DFT (r2SCAN) run on BaNdMn2O6 in P4/mmm finished: atomic volume = 11.7 Å³/atom
DFT (r2SCAN) run on SrBeCm2O5 in C2 finished: atomic volume = 12.7 Å³/atom
DFT (r2SCAN) run on Hg2S in Pn-3m finished: atomic volume = 37.1 Å³/atom
r²SCAN+rVV10 run on HgAu2O2 in P4_12_12 finished: atomic volume = 16.1 Å³/atom
r²SCAN+U run on CrF3 in Fd-3m finished: atomic volume = 16.5 Å³/atom
r²SCAN+rVV10 run on Cu2WTe4 in I-42m finished: atomic volume = 27.8 Å³/atom
DFT (r2SCAN) run on molybdenum borocarbide in Cmcm finished: atomic volume = 10.3 Å³/atom
DFT (r2SCAN) run on Sr2Ru2O7 in Fd-3m finished: atomic volume = 12.9 Å³/atom
r²SCAN+rVV10 run on RbAgAu2Te2 in C2/m finished: atomic volume = 33.0 Å³/atom
DFT (r2SCAN) run on AcRu2Ga2 in I4/mmm finished: atomic volume = 19.7 Å³/atom
r²SCAN+rVV10 run on TiClF3 in C2/m finished: atomic volume = 16.8 Å³/atom
DFT-PBEsol run on AuCu3-type YIn3 in Pm-3m, +1.5% biaxial strain in the (001) plane finished: atomic volume = 24.3 Å³/atom [experiment: unstrained YIn3 (Pm-3m): volume = 24.33 Å³/atom (diffraction)]